Computed values

HSE06 predicts that a (0001)-oriented surface of rhombohedral MgZrO3 (magnesium zirconium trioxide) [R-3] (d_slab = 9.4 Å) has a calculated E_g^dir of 5.764 eV.
ωB97X gives monoclinic Ca2 O10 P2 U1 [C2/m] a calculated E_g^dir of 9.671 eV.
Experiment gives unstrained BaZrO3 (cubic perovskite, Pm-3m) a smallest direct gap of 4.86 eV (UV-visible transmittance). HISS predicts that cubic BZO (-2% (110) biaxial strain) has a calculated E_g^dir of 5.689 eV and a hole effective mass m_h* harmonically averaged over directions of 1.183 m₀.
revM06 predicts that monoclinic Cd3 Se1 Te4 Zn2 [Cm] (under 6 GPa) has a calculated E_g^dir of 3.334 eV.
HSE06+D3 predicts that C5H4O3 [P21/c] (at 2 GPa) has a calculated E_g^dir of 4.559 eV and a hole effective mass m_h* harmonically averaged over directions of 6.399 m₀.
HSE06 gives monoclinic Cd1 K2 S4 Sn1 [C2] (+1.6% uniaxial deformation along [010]) a calculated E_g^dir of 2.980 eV.
HSE06 gives rhombohedral Cd1 Pb3 S2 Se2 [R-3m] a calculated E_g^dir of 1.110 eV.
r2SCAN+D3(BJ) predicts that trigonal As8 B2 C8 Hg1 [P-3m1] has a calculated E_g^dir of 0.631 eV.
r2SCAN+rVV10 gives triclinic C10H8Br2F2N2Pt [P-1] (under 0.5 GPa) a calculated E_g^dir of 2.448 eV.
PBEsol gives hexagonal Al1 H1 P1 Rb1 [P6_3mc] a calculated E_g^dir of 2.538 eV.
WC gives trigonal As2 Mg2 Zn1 [P3m1] a calculated E_g^dir of 0.584 eV.
mBJ gives trigonal Cu2 O4 Sc1 Y1 [P-3m1] a calculated E_g^dir of 2.470 eV.
HSE06 gives monoclinic Mg3 N4 Sn1 Sr1 [Cm] a calculated E_g^dir of 2.066 eV.
SCAN0 gives orthorhombic Hg1 Mg2 S1 Se2 [Cmc2_1] a calculated E_g^dir of 3.426 eV.
HSE06 gives monoclinic O6 Ti2 Zr1 [Cm] (under 7.5 GPa) a calculated E_g^dir of 4.804 eV.
HSE06 gives orthorhombic Ge1 Si3 Sn4 [Pmm2] a calculated E_g^dir of 0.279 eV.
RS-DDH gives rhombohedral Au1 Ir1 S2 [R-3m] (+2% uniaxial deformation along [0001]) a calculated E_g^dir of 1.980 eV.
RS-DDH gives Al3InS4Se2 [Cm] a calculated E_g^dir of 3.802 eV.
r2SCAN+D3(BJ) gives rhombohedral As1 Ba2 P1 S6 [R3] a calculated E_g^dir of 2.220 eV.
r²SCAN gives orthorhombic Ba1 Mg1 Te3 Zn1 [Cmcm] a calculated E_g^dir of 0.768 eV.
PBEsol predicts that monoclinic Bi1 I3 Zn3 [Pm] has a calculated E_g^dir of 0.271 eV.
Experimentally, unstrained BeO (wurtzite, P63mc) has a band gap of 10.59 eV. r2SCAN+D3(BJ) predicts that bromellite (beryllia) (+1% (10-10) biaxial strain) has a calculated E_g^dir of 8.452 eV.
PBEsol0+SOC gives orthorhombic Al4 Ge1 Hf1 O10 [Amm2] (under 10 GPa) a calculated E_g^dir of 7.041 eV.
HISS gives rhombohedral Al1 In4 N5 [R3m] a calculated E_g^dir of 1.769 eV.
HSE06 predicts that trigonal F6 Na1 Rh1 Sr1 [P312] (under biaxial strain of +2.4% in the (0001) plane, other dimensions fixed) has a calculated E_g^dir of 4.620 eV, an energy difference ΔE with respect to the unstrained lattice of 5.732 meV atom⁻¹ and a mean in-plane stress (negative in compression) of 2.836 GPa.
r²SCAN predicts that Lu2O2Te [P-3m1] has a calculated E_g^dir of 0.795 eV.
TM predicts that rhombohedral La2 Mg1 O6 Ti1 [R-3] has a calculated E_g^dir of 3.389 eV.
HSEsol predicts that orthorhombic Ba2 O1 S3 Sn1 [Immm] has a calculated E_g^dir of 1.536 eV.
DD-r2SCANH predicts that indium orthovanadate-III (-0.8% uniaxial deformation along [100]) has a calculated E_g^dir of 5.904 eV.
r²SCAN predicts that trigonal C2 Si1 Zr1 [P3m1] has a calculated E_g^dir of 1.123 eV.
LDA gives tetragonal Hg4 Pb1 Se2 Te3 [I-4m2] a calculated E_g^dir of 0.169 eV.
r2SCAN+D3(BJ) predicts that C4H2N2O4 [P21/c] (at 4.5 GPa) has a calculated E_g^dir of 2.360 eV.